First-principles data

monoclinic Ag₂FeSiS₄ (#7) by r2SCAN and HSE06 (remark: signs depend on the cell's orientation) → piezoelectric modulus e31 0.08 C m⁻², piezoelectric modulus e32 -0.07 C m⁻², piezoelectric modulus e33 -0.03 C m⁻², piezoelectric modulus e35 0.16 C m⁻²
tetragonal HgCd₂ZnSe₄ (#82) by r2SCAN+rVV10 → mass per unit volume 6.23 g/cm3, formation energy with respect to competing phases 13 meV/atom, E_coh 2.61 eV/atom
amorphous Ti64Hf14Nb13Si9 oxide by r2SCAN+rVV10 (remark: a learned potential made the glass) → mass density ρm 4.713 g/cm3, Young's modulus E 120.958 GPa, average cation coordination 5.615, average bond length 1.956 Å, ΔEf -3.252 eV/atom
orthorhombic AgCrO₄ (#63) by DFT-r2SCAN → net spin moment 0.00 μB per atom
tetragonal HfZrPdZn (#99) by DFT-r2SCAN → ⟨q_Bader⟩(Hf) 1.39 e, ⟨q_Bader⟩(Zr) 1.24 e, ⟨q_Bader⟩(Pd) -1.59 e, ⟨q_Bader⟩(Zn) -1.04 e
monoclinic CsTl₂U₃S₈ (#8) by r2SCAN+rVV10 → energy above hull (E_hull) 68 meV/atom, E_coh 4.84 eV/atom, mass per unit volume 5.57 g/cm3, heat of formation with spin-orbit effects included -1.392 eV/atom
monoclinic Ca₃AlN₃ (#14) by DFT-r2SCAN → G 53 GPa, elastic modulus 136 GPa
AlGaP (31.25% Al)/AlP heterojunction, coherently strained to (001)-oriented GaP by HSE06+SOC → conduction band discontinuity ΔEc (positive if higher in AlP) -0.428 eV, valence band discontinuity ΔEv (positive if higher in Al₀.₃₁₂₅Ga₀.₆₈₇₅P) 0.415 eV, theoretical Eg(Al₀.₃₁₂₅Ga₀.₆₈₇₅P) 2.218 eV, theoretical Eg(AlP) 2.204 eV
ilmenite-type ZnGeO3 (R-3), holes by PBEsol on HSE06 bands (remark: The mobility isn't shown to be converged with the carriers' mesh of wavevectors; At their thermal speed the carriers would travel less than 0.5 nm between collisions, so transport in bands, which the calculation assumes, doesn't hold) → drift mobility along the a axis at 300 K 2.7 cm²/Vs, carrier drift mobility in the c direction at 300 K 5.5 cm²/Vs
cubic RbI (rubidium iodide) (#216) by DFT-HSE06 → theoretical VBM–CBM gap 4.83 eV [observed: RbI (rocksalt, Fm-3m): band gap = 6.1 eV]
MgZn4S5 (P3m1) by DFT-HSE06 → theoretical minimum direct band gap 3.45 eV
InCrS3, neutral In vacancy in a sheet, 20-atom cell by HISS (remark: doubtful) → ionization energy 7.44 eV